{"formula": "orthorhombic CaPdGa", "sg": "Pnma", "xc": "DFT-r2SCAN", "interband part of Im ε(ω) at a photon energy of 3 eV": 8.3, "interband part of Im ε(ω) at a photon energy of 5 eV": 4.7}
{"formula": "ZnS", "sg": "P3m1", "xc": "r2SCAN shifted to the HSE06 gap", "n(0)": 2.28, "electronic part of the relative permittivity (εel)": 5.21, "RI at 589 nm": 2.37, "long-wavelength Δn": 0.003, "Δn(589 nm)": 0.004, "Vd": 20, "measured": "ZnS (cubic, F-43m): electronic permittivity = 5.13; ZnS (phase not stated): refractive index = 2.356 (298 K); ZnS (wurtzite, P63mc): size of the birefringence = 0.004 (single crystal, at 1400 nm)"}
{"formula": "monoclinic VMo₂S₄", "sg": "C2/c", "xc": "DFT-r2SCAN", "electric field gradient Vzz at V [×10²¹ V/m²]": -1.95, "EFG asymmetry parameter η at the V site": 0.45, "absolute value of eQV_zz/h at the vanadium nucleus [MHz]": 2.45, "highest V NQR frequency [MHz]": 0.514}
{"formula": "orthorhombic Cs₂HgPuBr₆", "sg": "Pmmn", "xc": "r2SCAN+U", "electron occupation of the 5p subshell per cesium atom": 6.0, "occupied Cs 5p band center relative to the valence band maximum [eV]": -7.64, "electron occupation of the 5d subshell per mercury atom": 10, "occupied Hg 5d band center relative to the valence band maximum [eV]": -4.15, "electron occupation of the 6d subshell per plutonium atom": 2.3, "electron occupation of the 5f subshell per plutonium atom": 4.9}
{"formula": "trigonal MnSeF", "sg": "P3m1", "xc": "r2SCAN+rVV10", "modulus of rigidity [GPa]": 13.7, "elastic modulus (E) [GPa]": 36.8, "Poisson ratio": 0.34, "density [g cm⁻³]": 4.85, "bulk modulus [GPa]": 29.9, "universal anisotropy factor AU": 3.3}
{"formula": "monoclinic CaAgHgCl₅", "sg": "C2/c", "xc": "r2SCAN+rVV10", "volume [Å^3/atom]": 29.2}
{"formula": "CaLa3Se4", "sg": "Cmmm", "case": "neutral Se interstitial, 32-atom cell, from the pure elements", "xc": "r2SCAN+D3(BJ)-ATM+SOC", "remark": "doubtful: it includes the strain energy of another functional's geometry", "formation energy E_f [eV]": 0.44}
{"formula": "tetragonal TaW₄Co₄", "sg": "I4/mmm", "case": "on the lattice of TaW4Mo4", "xc": "DFT-PBEsol", "shear sound speed (polycrystalline) [km s⁻¹]": 1.909, "elastic-constant Debye temperature TD [K]": 254.2}
{"formula": "monoclinic manganese phosphorus trisulfide", "sg": "P2₁/c", "xc": "DFT-r2SCAN", "mean Bader basin volume V_Bader of Mn [Å^3]": 11.9, "mean Bader basin volume V_Bader of P [Å^3]": 10.9, "mean Bader basin volume V_Bader of S [Å^3]": 27.3}
{"formula": "trigonal HfPd₂O₆", "sg": "P3̄1m", "xc": "RPA@r2SCAN", "formation enthalpy [eV/atom]": -1.45}
{"formula": "orthorhombic CaCrF₅", "sg": "Immm", "xc": "DFT-r2SCAN", "volume [Å^3/atom]": 14.5, "measured": "CaCrF5 (C2/c): volume = 14.11 Å³/atom (diffraction)"}
{"formula": "monoclinic Mn₂CrSe₆", "sg": "C2/m", "xc": "r2SCAN+rVV10", "saturation magnetization [T]": 0.50, "spin polarisation at the Fermi level [%]": 45}
{"formula": "orthorhombic strontium metaborate", "sg": "Pbcn", "case": "Hᵢ, in the growth that favours it most", "xc": "r2SCAN with HSE06 band edges", "formation energy in the +1 charge state with the Fermi level at the valence band maximum [eV]": -1.96, "formation energy in the -1 charge state with the Fermi level at the valence band maximum [eV]": 5.96}
{"formula": "trigonal Cu₃PtNi₂", "sg": "P3m1", "xc": "DFT-r2SCAN", "volume [Å^3/atom]": 12.1}
{"formula": "tetragonal CaSn₂Bi", "sg": "P4/mmm", "xc": "r2SCAN+rVV10", "electron occupation of the 6p subshell per bismuth atom": 3.5, "band center ε_6p − EF of occupied Bi states [eV]": -2.82}
{"formula": "monoclinic LiSrFeF₆", "sg": "P2₁/c", "xc": "DFT-HSE06", "computed energy gap [eV]": 5.38}